* cubic Ca3AsCl3 (Pm-3m), on the lattice of Ca3PCl3: HSE06@PBE calculated band gap 2.74 eV
* orthorhombic Hf2GeN2I4 (Amm2): HSE06 calculated band gap 1.71 eV
* MgHAsO4 (P21/c): r2SCAN+D3 calculated band gap 3.09 eV
* cotunnite-type SnCl2 (Pnma): r2SCAN+rVV10 calculated band gap 3.37 eV; vs measured: band gap 3.9 eV (300 K, diffuse reflectance)